Calculated properties

With r2SCAN+U, we obtain for NaVF3 [Pnma] a stiffness coefficient c11 of 134 GPa, a stiffness coefficient c12 of 42.5 GPa, a stiffness coefficient c13 of 67.8 GPa, a stiffness coefficient c22 of 124 GPa, a stiffness coefficient c23 of 39.1 GPa and a stiffness coefficient c33 of 102 GPa. Calculations on the a-HfO2–Ba3Sr interface with r2SCAN with HSE06 band edges (remark: a learned potential made the glass; doubtful) yield a Schottky barrier Φ_p of 4.54 eV. With r2SCAN with HSE06 band edges, we obtain for a native P interstitial in Ca3Ga2P4 [C2/c, no. 15] (remark: further charges may be stable) an E(1+/1-) - E_VBM of 0.47 eV and an E_CBM - E(1+/1-) of 1.22 eV. Calculations on SrMg3Ga2 [C2/m] with r²SCAN (remark: −1.67 eV and −2.12 eV on other faces) yield an OH adsorption energy (r2SCAN) of -1.63 eV. Calculations on GaSBr7 [Pc] with r2SCAN+rVV10 yield a distance to the convex hull of 0.0 meV/atom, an E_coh of 2.28 eV atom⁻¹ and a density of 3.76 g/cm3. With r²SCAN, we obtain for Rb3Sc8S12 [P-3m1] a calculated band-gap energy of 0.00 eV. With HSE06, we obtain for Lu2Si2O7 [C2/m] (at 3 GPa) a calculated lowest direct bandgap of 6.579 eV and a hole effective mass (harmonic mean over directions) of 2.444 m₀. Measurements on Lu2Si2O7 (C2/m) at ambient pressure find an optical gap of 7.15 eV (10 K, exciton peak in synchrotron VUV luminescence excitation). Calculations on Nb2O2(Se2O5)(SeO3)2 [Pc] with r²SCAN yield a density of 4.27 g/cm3, an energy relative to competing phases of -21 meV/atom and an E_coh of 4.68 eV atom⁻¹. Calculations on RaHfN2 [Pbca, no. 61] with a fit to the RPA's screening (on r2SCAN's bands) yield a screening wave vector of 1.31 Å⁻¹. Calculations on SnPt2S3Se3 [P3m1, no. 156] (-2.4% (0001) biaxial strain) with EV93 (remark: doubtful) yield an electron effective mass m* of 0.50 m₀. Calculations on Y6Bi5Sb [C2/m] with r2SCAN+rVV10 yield a wavelength of the dip in reflectivity of 400 nm and a reflectance at the local minimum of the reflection spectrum of 40 %. With r2SCAN+rVV10 shifted to the HSE06 gap, we obtain for Rb2MnSc2Se6 [C2/m, no. 12] a calculated onset–gap separation (E_onset − E_gap) of 0.22 eV, a photon energy at which the direct absorption coefficient reaches 10 μm⁻¹ of 1.79 eV, a direct absorption coefficient at 589 nm of 19 per μm and a theoretical maximum power conversion efficiency of a 0.5 μm thick solar cell from direct absorption of 15.1 %. Calculations on Zr4N3 [R-3m, no. 166] with HSE06 yield a formation enthalpy of -1.64 eV atom⁻¹. With r²SCAN, we obtain for Zn12InAl6 [R-3m] an electron occupation of the 3d subshell per zinc atom of 10, a mean energy of the filled zinc 3d states measured from the Fermi level of -7.86 eV, an electron occupation of the 5s subshell per indium atom of 1.7, a mean energy of the filled indium 5s states measured from the Fermi level of -5.48 eV, an electron occupation of the 5p subshell per indium atom of 2.5 and a mean energy of the filled indium 5p states measured from the Fermi level of -3.46 eV. Calculations on Sc6GaS5 [C2/m, no. 12] with r²SCAN yield an unscreened Drude plasma energy of 4.29 eV, a lowest principal unscreened plasma frequency of 4.20 eV, an energy of the lowest-lying plasmon of 18.78 eV, a solar absorptivity of the opaque material of 50 %, a daylight transmission at 10 nm thickness of 39 % and an energy width ΔE of the hyperbolic window of 0.00 eV. With r²SCAN, we obtain for YPd4Zn2Al [R-3m, no. 166] an average volume per atom of 16.0 Å³/atom. Calculations on a Co2Ni(110) slab [Cmcm, no. 63] (outermost layer half a plane of Co, subsurface CoNi) with r²SCAN yield a work function Φ of 4.52 eV. With r2SCAN+U, we obtain for La3FeO7 [Cmcm] a per-axis rms displacement of La atoms from equilibrium at 298 K of 0.091 Å, a per-axis rms displacement of Fe atoms from equilibrium at 298 K of 0.070 Å and a per-axis rms displacement of O atoms from equilibrium at 298 K of 0.099 Å. Calculations on a CdZn3O4(110) slab [Pmn21, no. 31] (outermost layer CdO, subsurface ZnO, from the bulk band edges) with HSE06 yield a surface ionisation energy of 6.54 eV. Calculations on Ga3AlN4 [Cm, no. 8] (absolute temperature 600 K) with r²SCAN yield a lattice thermal conductivity of 56 W m⁻¹ K⁻¹, a lattice thermal conductivity κ_pure of isotopically pure material of 57 W m⁻¹ K⁻¹, a κ_L at 100 nm grain size of 21 W m⁻¹ K⁻¹, a lattice thermal diffusivity of 17 mm²/s, a volumetric heat capacity at constant volume of 3.33 MJ/(m³ K) and a heat-capacity-weighted anharmonic phonon linewidth as a percentage of frequency of 0.74. With r2SCAN+rVV10, we obtain for C6H8CdN10O4 [C2/c, no. 15] a dE_g/dP of -90.7 meV/GPa, a calculated band gap volume deformation potential of 1.65 eV, a calculated slope of the minimum direct gap vs. ln(V/V_0) of 1.62 eV and a bulk modulus (K) of 18.2 GPa. Calculations on C6H3FeN2O5 [C2/c] with r2SCAN+rVV10 shifted to the HSE06 gap yield a calculated onset–gap separation (E_onset − E_gap) of 0.03 eV, a photon energy at which the direct absorption coefficient reaches 10 μm⁻¹ of 3.91 eV, a direct absorption coefficient at 589 nm of 0.00 per μm and a theoretical maximum power conversion efficiency of a 0.5 μm thick solar cell from direct absorption of 8.8 %. With r²SCAN, we obtain for K4UPu3O12 [Immm, no. 71] a calculated band-gap energy of 0.44 eV. With r²SCAN, we obtain for L12 FePt3 [Pm-3m] (remark: without LO-TO splitting) a top zone-centre optical mode of 194 cm^-1. Calculations on WMoRh2 [I4/mmm] with HSE06 yield a calculated band-gap energy of 0.00 eV. Calculations on TiAlB4 [P6/mmm] (-3% biaxial strain in the (11-20) plane) with r²SCAN yield an average volume per atom of 8.0 Å³/atom. Calculations on RbNaCdTe2 [I-4m2] with TPSS yield a formation enthalpy of -0.82 eV atom⁻¹. Calculations on Ni6Ga2B [Fm-3m, no. 225] with r²SCAN yield a plasma energy of 3.62 eV, a r.m.s. Fermi speed of 3.07 ×10⁵ m/s and a resistivity–mean free path product (ρλ) of 13.3 ×10⁻¹⁶ Ω m². With r2SCAN+rVV10, we obtain for RbHgSbCl6 [P312] a shortest Sb–Cl bond length of 2.67 Å, a shortest Hg–Cl bond length of 2.68 Å and a shortest Rb–Cl bond length of 3.24 Å. With r2SCAN+U+rVV10, we obtain for KMnBr5 [P-1, no. 2] a distance to the convex hull of 75 meV/atom and a density of 3.84 g/cm3. Calculations on HfNi2P2 [P-3m1, no. 164] with r²SCAN yield a stiffness coefficient c11 of 278 GPa, a stiffness coefficient c12 of 111 GPa, a stiffness coefficient c13 of 127 GPa, a stiffness coefficient c33 of 278 GPa, a stiffness coefficient c44 of 78.8 GPa and a stiffness coefficient c14 of 18.7 GPa. With PBEsol, we obtain for Rb3KIn4Bi4H4 [R3m, no. 160] a formation enthalpy of -0.22 eV atom⁻¹.